Reported measurements

compound	volume of the unit cell (lab-measured)
C9H8O4S (P-1, 44 atoms per cell, 296 K, diffraction)	464.7 Å³, or 10.56 Å³ per atom
La (ccp, Fm-3m, 4 atoms per cell)	149.7 Å³, or 37.43 Å³ per atom